Simulation summary

| Formula | Space group | Case | Theory | Remark | Result | experimental value |
|---|---|---|---|---|---|---|
| rhombohedral Sc3Fe7Al2 | R-3m, #166 | - | r2SCAN | - | Sc-3d N(EF) per eV per Sc atom 0.33; Fe-3d N(EF) per eV per Fe atom 0.59; Al-3p N(EF) per eV per Al atom 0.31 | - |
| triclinic CrPt4 | P-1, #2 | - | PBEsol | - | density of electronic states g(E) within roughly 0.4 eV on either side of the Fermi level 1.205 states/eV per atom; maximum site-projected spin moment 2.226 μB | - |
| Na2BaNpCl8 | P2/m | - | r²SCAN+rVV10 | - | effective mass mn* for electrons 9° away from [10−1] 5.7 m_0; effective mass mn* for electrons 11° away from [101] 49 m_0 | - |
| cubic Ba2ZnTeO6 | Fm-3m, #225 | - | PBEsol | - | calculated E_gap 0.82 eV | Ba2ZnTeO6 (12-layer polytype, R-3m): band gap 3.52 eV (powder, UV-visible absorption) |
| monoclinic La3InGa3 | C2/m, #12 | - | r2SCAN | - | ΔEf -0.69 eV/atom | - |
| cubic Pt7Bi | Fm-3m, #225 | - | r2SCAN | - | calculated E_gap 0.00 eV | - |
| orthorhombic Cs2MoS4 | Pnma, #62 | - | r²SCAN+rVV10 | - | energy separation ΔE to the next valence band 0.00 eV | - |
| triclinic Gd3CuO6 | P-1, #2 | - | PBEsol+DMFT at 600 K | - | relative DMFT spectral weight of the magnetic ions at the poorer gap edge (taken as 0 for no gap or a gap set by a wide band) 0.00 % | - |
| monoclinic Ba11Cd6Sb12 | C2/m, #12 | - | r²SCAN+rVV10 | - | m*_DOS (electrons) 0.44 m_0; Nc at room temperature 7.3e+18 cm⁻³; gap to the next-higher conduction band 0.05 eV; effective hole mass 0.33 m_0; mh* (DOS) 0.45 m_0; VB effective density of states at room temperature 7.6e+18 cm⁻³ | - |
| orthorhombic Hf24PbSi15 | Imm2, #44 | - | r2SCAN | - | V/N 18.3 Å³/atom | - |
| tetragonal BaSnF4 | - | - | HSE06 | - | calculated minimum direct band gap 4.51 eV; calculated E_gap with SO coupling 4.39 eV; calculated direct band gap with SOC 4.50 eV | - |
| V9MoW | Cm | at 3 GPa | PBEsol | - | V/N 13.2 Å³/atom | - |
| tetragonal CuScOSe | P4/nmm, #129 | p-type transport | HSE06 + spin-orbit coupling | - | Seebeck coefficient at 600 K and a carrier concentration of 1e+18 cm⁻³ 705 μV K⁻¹; Seebeck coefficient at 600 K and a carrier concentration of 1e+19 cm⁻³ 507 μV K⁻¹; Seebeck coefficient at 600 K and a carrier concentration of 1e+20 cm⁻³ 312 μV K⁻¹; Seebeck coefficient at 600 K and a carrier concentration of 1e+21 cm⁻³ 134 μV K⁻¹ | - |
| orthorhombic YFe6Ga6 | Immm, #71 | - | r2SCAN | metallic, and in good metals electrons carry most of the heat | Pugh ratio (K/G) 1.77; longitudinal speed of sound 5.41 km s⁻¹; transverse elastic wave velocity vt 3.07 km s⁻¹; average sound velocity 3.41 km s⁻¹; characteristic Debye temperature Θ 420 K; κph,min 1.1 W m⁻¹ K⁻¹ | - |
| hexagonal WSe2 | P-6m2, #187 | - | r²SCAN+rVV10 shifted to the HSE06 gap | - | RI at 589 nm (polarization ⊥ c) 4.62; refractive index at 589 nm for light polarized along c 3.19 | WSe2 (2H, P63/mmc): refractive index 4.35 (single crystal, in the basal plane, 298 K, long-wavelength limit, interference fringes); WSe2 (P63/mmc): refractive index 4.5 |
| monoclinic Ba6Sc2Al4O15 | P2/c, #13 | - | r2SCAN | - | ΔEf -3.32 eV/atom | - |
| MoPt2 | Immm | -1% uniaxial strain along [010] | HSE06 | - | density of electronic states g(E) within roughly 0.2 eV on either side of the Fermi level 0.481 states/eV per atom; mean magnitude of the group velocity on the Fermi surface 6.463 10⁵ m/s; E_strain 1.314 meV per atom; uniaxial stress σ (positive in tension) -3.036 GPa | - |
| 1T-NbS2 | P-3m1, #164 | - | LDA | - | density of electronic states g(E) within roughly 0.4 eV on either side of the Fermi level 0.491 states/eV per atom | - |
| tetragonal Ba2Pt4InSn3 | P-4m2, #115 | - | r2SCAN | - | minimum Pt–Sn interatomic distance 2.70 Å; minimum Pt–In interatomic distance 2.75 Å; minimum Ba–Pt interatomic distance 3.54 Å | - |
| rhombohedral Hf2V3Fe | R-3m, #166 | - | r2SCAN | - | a 5.167 Å; unit-cell parameter c 11.98 Å; ρ 10.17 g/cm³; average nearest-neighbor distance 2.629 Å | - |
| Ag5Zn3 | P4/mmm | - | r2SCAN | - | stiffness coefficient c11 139 GPa; stiffness coefficient c12 78.1 GPa; stiffness coefficient c13 104 GPa; stiffness coefficient c33 104 GPa; stiffness coefficient c44 57.5 GPa; stiffness coefficient c66 29.6 GPa | - |
| Sc3Ir2PdSn3 | P-62m | - | r2SCAN | - | average partial charge on scandium by Bader partitioning 1.60 e; average partial charge on iridium by Bader partitioning -1.80 e; average partial charge on palladium by Bader partitioning -1.09 e; average partial charge on tin by Bader partitioning -0.03 e | - |
| orthorhombic Ti2Cu3Al3 | Pmmm, #47 | - | r2SCAN | - | avg. Bader vol. (Ti) 11.0 Å3; avg. Bader vol. (Cu) 16.7 Å3; avg. Bader vol. (Al) 13.6 Å3 | - |
| B2 TiRu | Pm-3m, #221 | shear strain of +2.25% between the [110] and [001] directions | HSE06 | - | calculated E_gap 0.00 eV | unstrained TiRu (B2, Pm-3m): band gap 0 eV (a metal, no gap) |
| hexagonal Hf3Cu4Ge2 | P-62m, #189 | - | the bands' velocities (r²SCAN, with PBEsol's spin-orbit correction) | - | unscreened plasma frequency (r2SCAN, spin-orbit corrected where applicable) 2.37 eV | - |
| post-perovskite NaZnF3 | - | - | r2SCAN | - | one-dimensional r.m.s. amplitude of vibration of sodium atoms at 298 K 0.125 Å; one-dimensional r.m.s. amplitude of vibration of zinc atoms at 298 K 0.089 Å; one-dimensional r.m.s. amplitude of vibration of fluorine atoms at 298 K 0.104 Å | - |
| Cd4TeSe3 | Pmm2 | - | r²SCAN+rVV10 | - | energy to release solid Se 1.43 eV per Se atom | - |
| trigonal AlSiP | P3m1, #156 | conduction electrons | HSE06 + spin-orbit coupling | - | Seebeck coefficient at room temperature and a carrier concentration of 1e+18 cm⁻³ -490 μV K⁻¹; Seebeck coefficient at room temperature and a carrier concentration of 1e+19 cm⁻³ -294 μV K⁻¹; Seebeck coefficient at room temperature and a carrier concentration of 1e+20 cm⁻³ -121 μV K⁻¹; Seebeck coefficient at room temperature and a carrier concentration of 1e+21 cm⁻³ -38 μV K⁻¹ | - |
| film of AlGa3N4(010) [wurtzite (11-20)] on WO3(001) | - | - | r²SCAN+rVV10 | - | work of separation W_sep 0.798 J m-2; minimum interfacial distance 1.84 Å; potential step due to the interface dipole -0.255 eV | - |
| C12H12N2O3S | P-1 | - | r²SCAN+rVV10 | - | effective mass of holes at 4° to the b-axis 3.1 m_0; hole effective mass at 8° from [10−1] 12 m_0; hole effective mass at 17° from [111] 30 m_0 | - |
| orthorhombic SrMgIr | Pnma, #62 | - | r2SCAN | - | small-sphere absorption in water over the 400–700 nm range 18 μm²/μm³; small-sphere absorption in water over the 700–1350 nm range 6.3 μm²/μm³ | - |
| BaSiN2 | Cmce | - | r2SCAN | - | stiffness coefficient c11 295 GPa; stiffness coefficient c12 49.9 GPa; stiffness coefficient c13 41.3 GPa; stiffness coefficient c22 133 GPa; stiffness coefficient c23 68.8 GPa; stiffness coefficient c33 212 GPa | - |